DFT-PBE gives tetragonal Co2HoB2 (I4/mmm) a volumetric mass density of 8.66 g cm⁻³, a formation energy ΔEcp relative to the most competing phases of -53 meV atom⁻¹ and a DOS(EF) of 0.30 per eV per atom.

DFT-r2SCAN gives orthorhombic GaSiP3 (Pnma) an atomic volume of 20.1 Å³ per atom.

r²SCAN+rVV10 predicts that hexagonal BeKAs (P63/mmc) has an atomic volume of 22.3 Å³ per atom.

DFT (LDA) gives a sheet of 1T-TaS2 (P-3m1) (4 layers) a cleaving energy of 0.31 J/m².

DFT (LDA) gives tetragonal PbMg3O4 (I4mm) a Γ-point frequency of the computational cell's topmost phonon branch of 604.7 1/cm.

DFT-r2SCAN gives RhIn2 (P4/mmm) an atomic volume of 21.1 Å³ per atom.

DFT-r2SCAN predicts that orthorhombic OsRuCe (Imma) has a heat of formation of -0.26 eV/atom.

PET-OMAD-S (machine-learned potential) predicts that rhombohedral Al3InP4 (R3m) has a G_Hill of 37.65 GPa, an E_VRH of 97.23 GPa, an elastic stiffness constant C11 of 135.0 GPa, an elastic stiffness constant C12 of 52.82 GPa, an elastic stiffness constant C13 of 43.76 GPa and an elastic stiffness constant C33 of 148.2 GPa.

a learned potential, on slabs that it relaxed and DFT didn't gives hexagonal GaGdGe (P-6m2) (face: (0 0 1)) a Wulff-averaged surface energy from slabs optimized by a machine learning interatomic potential without DFT relaxation of 0.85 J/m², a surface area share of the dominant form in the equilibrium morphology (slabs relaxed by ML potential, not DFT) of 72 %, a flatness of the Wulff construction from slabs optimized with a machine-learned interatomic potential and not with DFT of 1, an equilibrium morphology elongation (slabs optimised with an ML potential, not with DFT) of 1.04, a Wulff shape sphericity (MLIP-relaxed slabs, no DFT relaxation) of 0.93 and an area fraction of {001} facets in the Wulff shape (MLIP-relaxed slabs, no DFT relaxation) of 0.0 %.

DFT-r2SCAN predicts that tetragonal Cd2MgCa2 (P4/mbm) has a volumetric mass density of 3.84 g cm⁻³, a formation energy ΔEcp relative to the most competing phases of 53 meV atom⁻¹, a cohesive energy per atom of 1.87 eV/atom and a DOS(EF) of 0.73 per eV per atom.

DFT-r2SCAN predicts that tetragonal CuRbF4 (P4/nmm) has a heat of formation of -2.20 eV/atom.

DFT-PBEsol predicts that 3C-SiC (F-43m) (-2% uniaxial strain along [110]) has a calculated band gap of 1.02 eV. Experiment gives unstrained SiC (F-43m) a band gap of 2.3 eV.

an independent-particle absorption spectrum (r²SCAN+rVV10, shifted to HSE06's gap) predicts that Al2Te3 (Cc) (gap: HSE06, wavelength: 589, thickness: 500) has a calculated optical absorption edge minus bandgap of 0.25 eV, an optical constant n at 589 nm of 3.01 and a 589 nm birefringence of 0.080.

r²SCAN+rVV10 gives tetragonal CrK4AsP2 (I4/m) a heat of formation of -0.46 eV/atom.

r²SCAN+D3(BJ) gives a two-dimensional (2D) nanosheet of monoclinic WNbSe4 (C2/m) (2L) a cleaving energy of 0.49 J/m².

PET-OMAD-S (machine-learned potential) gives NbZrN2 (P-6m2) a heat of formation of -1.64 eV/atom.

PET-OMAD-S (machine-learned potential) predicts that rhombohedral V2HfB6 (R-3m) has a heat of formation of -0.82 eV/atom.

DFT-PBEsol predicts that hexagonal HfZrC2 (P-6m2) has a room-temperature resistivity of 12.7 μΩ cm.

rev-vdW-DF2 predicts that a two-dimensional (2D) nanosheet of rhombohedral PtPdSTe (R3m) (2L) has a cleaving energy of 0.65 J/m².

PBE+D3(BJ) predicts that a sheet of ZrTe2 (P-3m1) (3 layers) has a cleaving energy of 0.61 J/m².

HSE06@PBE predicts that alpha-quartz SiO2 (P3121) (-1.2% (0001) biaxial strain) has a calculated band gap of 7.74 eV. When unstrained SiO2 (α-quartz, P3121) is measured, the band gap is 8.9 eV.

r²SCAN+rVV10 predicts that orthorhombic BiBr (Cmcm) has a calculated band gap of 0.00 eV. Measurements on BiBr (C2/m) find a band gap of 0.22 eV (infrared absorption at room temperature).

TASK predicts that defect chalcopyrite Ga2CdSe4 (I-4) has a calculated Eg,dir^TASK − Eg,fund^TASK of 0.00 eV.

DFT-PBEsol gives cubic SnNi2Tb (Fm-3m) a fully quasi-harmonic average linear thermal expansivity at 300 K using the PBEsol functional of 20.2 ppm/°C and a fraction of the positive thermal expansion canceled by negative-Grüneisen modes at 300 K (PBEsol) of 0.0 %.

DFT-r2SCAN gives hexagonal Au4BaK (P6/mmm) a heat of formation of -0.56 eV/atom.

r²SCAN+U predicts that KNiF6 (R-3m) has a largest atom-resolved magnetic moment of 2.33 μ_B and a spontaneous magnetization of 0.53 T.

DFT-r2SCAN gives LiBF4 (I-4) a modulus of elasticity in tension of 7 GPa.

DFT-PBE gives tetragonal Mo3Ta (P4/mmm) (lattice fixed to that of WMo3) a calculated band gap of 0.00 eV.

DFT-PBEsol predicts that antifluorite Na2Se (at 1 GPa) (remark: without LO-TO splitting) has a highest Γ-point phonon frequency of 187 1/cm.

DFT-r2SCAN gives Os2HfSi (Fm-3m) a volumetric mass density of 16.43 g cm⁻³, a formation energy ΔEcp relative to the most competing phases of 161 meV atom⁻¹ and a cohesive energy per atom of 7.34 eV/atom.

r²SCAN+rVV10 predicts that Bi2Se3 (Cm) has a magnetic moment of 0.00 Bohr magnetons per atom.

r²SCAN+rVV10 gives tetragonal FeMnCuTl2S4 (P4222) a current spin polarization along the optimal direction of 0.0 %, a maximum altermagnetic splitting ΔE_max of 0.00 eV, a mean altermagnetic band splitting of 0.000 eV and a stabilization energy of the best altermagnetic state over the best non-altermagnetic state of -0.4 meV per magnetic atom.